| compound | space group | case | functional | remark | result | lab value |
|---|---|---|---|---|---|---|
| InScN2 | R3m | - | MACE-MPA-0+D3(BJ) (machine-learned potential) | - | formation energy from the elements -0.9 eV/atom | - |
| NaNCO | R3m | - | DFT-LDA | - | formation energy from the elements -1.1 eV/atom | formation enthalpy = -405 kJ/mol (298.15 K, critically evaluated thermochemical data) |
| sodium zinc antimonide | P4/nmm | under an applied pressure of 2 GPa | DFT (PBEsol) | - | c-axis resistivity scaling figure of merit (ρ0λ) 460.2 10⁻¹⁶ Ω m² | - |
| Pt2PdNiS4 | Cmmm | - | r2SCAN+rVV10 | - | ρ_calc 8.00 g/cc; formation energy ΔEcp relative to the most competing phases 28 meV per atom; cohesive energy Ec 4.71 eV/atom | - |
| Be2FeH6 | P42/mnm | - | the learned potential PET-OMATPES, at its own relaxed structure and not DFT's | - | volume after relaxation with a machine learning potential 5.76 Å³ per atom; E_f (MLIP energies, MLIP-relaxed geometries) 0.110 eV/atom; MLIP energy above competing phases (MLIP-relaxed structures) 186 meV per atom | - |
| CsK2 | P6/mmm | - | r2SCAN meta-GGA | - | ρ_calc 1.28 g/cc; cohesive energy Ec 0.78 eV/atom | - |
| fluorite-type platinum dialuminide | - | - | DFT-LDA | without LO-TO splitting | highest phonon wavenumber at q = 0 (without LO–TO splitting) 302 1/cm | - |
| RuWN | R3m | - | DFT (PBEsol) | - | formation energy from the elements 0.0 eV/atom | - |
| HfGe3 | Cmcm | - | DFT-LDA | - | formation energy from the elements -0.4 eV/atom | - |
| Gd7O3N5 | Cm | - | DFT (PBE) | - | average volume per atom 16 Å³ per atom | - |
| MoAlF6 | Fm-3m | - | DFT (PBE) | - | average volume per atom 15 Å³ per atom | - |
| Th3Si2 | P4/mbm | - | r2SCAN, fully quasi-harmonic | - | αV/3 at room temperature (r2SCAN, full QHA) 8.3 ppm/°C | - |